alpha-Pt3Nb (biaxial ε∥ = -1%, (100) plane) was studied in GGA-PBEsol, where its mean atomic volume equals 15.2 Å³ per atom. In the lab, unstrained Pt3Nb (P21/m) shows a volume of 15.35 Å³/atom (diffraction).